r2SCAN+rVV10 predicts that double perovskite strontium yttrium tantalate has a volume of 14.0 Å³/atom. Experiment gives it a volume of 14.04 Å³/atom (293 K, diffraction).
r2SCAN+rVV10 predicts that NiAs-type IrSn in P63/mmc has a volume of 19.3 Å³/atom. Measurements on IrSn (P63/mmc) find a volume of 19.05 Å³/atom (diffraction).